UO2Br2 [Cmmm, orthorhombic] was studied in r2SCAN+rVV10, where its average volume per atom equals 25 Å3/atom.

Within PBE, Ag3S8 [R-3, rhombohedral] is found to have an average volume per atom of 21 Å3/atom.

face-centered cubic Ir (ε_biax = +3% in the (001) plane) was studied in r2SCAN, where its average volume per atom equals 15 Å3/atom. As measured, unstrained Ir (Fm-3m) has a volume of 14.15 Å³/atom (diffraction).

Within r2SCAN+rVV10, Fe2B2O5 [P-1] is found to have an average volume per atom of 10 Å3/atom.

ordered NiGe0.5Si0.5 [Pmc21, orthorhombic] was studied in PBE, where its average volume per atom equals 13 Å3/atom.

Within r2SCAN+rVV10, GeNBr [C2] is found to have an average volume per atom of 22 Å3/atom.

Within PBEsol, LaYO3 [P3m1] is found to have an average volume per atom of 15 Å3/atom.

Within PET-OMAD-S (machine-learned potential), AlB2-type HfB2 [P6/mmm] is found to have an average volume per atom of 10 Å3/atom. When HfB2 (P6/mmm) is measured, the volume is 9.90 Å³/atom (diffraction).